formula & symmetry & system & measured & method & volume [Å³/atom] \\
\hline
BaNi$_{3}$Sb$_{2}$ & C2/m & - & - & DFT (r2SCAN) & 21.0 \\
AgCu$_{2}$PTe$_{4}$ & P1 & - & - & PET-OMat-S (machine-learned potential) & 27.5 \\
BaCoNpO$_{5}$ & C2/c & - & - & r²SCAN+U & 16.2 \\
C$_{12}$H$_{16}$N$_{2}$O & P$\bar{1}$ & - & - & r²SCAN+rVV10 & 8.6 \\
GaTaO$_{4}$ & Cmmm & +3% axial strain in the [010] direction & - & MS2 & 11.1 \\
CuSc$_{5}$S$_{8}$ & F$\bar{4}$3m & - & - & DFT (r2SCAN) & 21.1 \\
Ba$_{24}$Sr$_{7}$PrO$_{32}$ & R3m & - & - & DFT (r2SCAN) & 20.4 \\
GaAl$_{2}$N$_{3}$ & P6$_{3}$mc & at a pressure of 12 GPa & - & DFT (PBEsol) & 10.2 \\
Ta3VRu2 & Cmmm & - & - & DFT (r2SCAN) & 15.6 \\
Rh$_{7}$Al & Fm$\bar{3}$m & - & - & PET-MAD-S 1.6 (machine-learned potential) & 13.6 \\
Re2OBr8 & P-1 & - & - & r²SCAN+rVV10 & 28.3 \\
YAuOS & Cmme & biaxial ε$_{∥}$ = +2%, (001) plane & - & hybrid DFT (HSE06) & 18.0 \\
VIrRhCo & Pmmm & at a pressure of 8 GPa & - & DFT (PBEsol) & 12.2 \\
Ti$_{2}$TaNbCo$_{4}$Al$_{4}$ & Cm & - & - & DFT (r2SCAN) & 13.8 \\
LiPrHf$_{2}$N$_{4}$ & Cmcm & - & - & DFT (r2SCAN) & 12.2 \\
Mn$_{2}$CoGe & F$\bar{4}$3m & -0.75% axial strain in the [001] direction & - & DFT (r2SCAN) & 13.2 \\
ZrCuAl2 & Cmcm & - & - & DFT (PBEsol) & 16.0 \\
MnNiGe & P$\bar{6}$2m & - & - & DFT (r2SCAN) & 13.2 \\
InAl$_{5}$N$_{4}$P$_{2}$ & P3m1 & - & - & DFT (PBEsol) & 13.8 \\
BaAu2Si & Pm & - & - & DFT (r2SCAN) & 27.8 \\
FeMoO3 & No. 12 & - & - & hybrid DFT (HSE06) & 11.3 \\
MoI2 & Cmce & - & volume 34.64 Å³/atom (diffraction) & OFR2 & 35.8 \\
SrZnF$_{4}$ & I4$_{1}$/a & - & volume 14.42 Å³/atom (diffraction) & vdW-DF2 & 15.5 \\
EuGe2-type BaSi$_{2}$ & - & at a pressure of 2 GPa & BaSi2 (P-3m1) at ambient pressure: volume 25.20 Å³/atom (diffraction) & PET-OMAD-S (machine-learned potential) & 23.7 \\
LiZrRhSi & F$\bar{4}$3m & - & - & DFT (r2SCAN) & 14.6 \\
Sc$_{6}$Ru$_{5}$Sb & Immm & - & - & DFT (r2SCAN) & 17.2 \\
α-TeO2 & P41212 & +3% biaxial strain in the (001) plane & unstrained TeO2 (P41212): volume 14.70 Å³/atom (diffraction) & LAK & 16.2 \\
Al$_{3}$Ga$_{4}$N$_{4}$P$_{3}$ & Imm2 & - & - & DFT (PBEsol) & 14.6 \\
Sr$_{2}$CaAs$_{2}$ & I$\bar{4}$2d & - & - & r²SCAN+rVV10 & 30.2 \\
LiNi8Ga3O16 & C2 & - & - & DFT (r2SCAN) & 9.7 \\
Zr$_{3}$In & P6$_{3}$/mmc & - & Zr3In (Pm-3m): volume 22.18 Å³/atom (diffraction) & HSE12s & 22.5 \\
SnAs$_{2}$Te$_{4}$ & R$\bar{3}$m & - & - & r²SCAN+rVV10 & 29.1 \\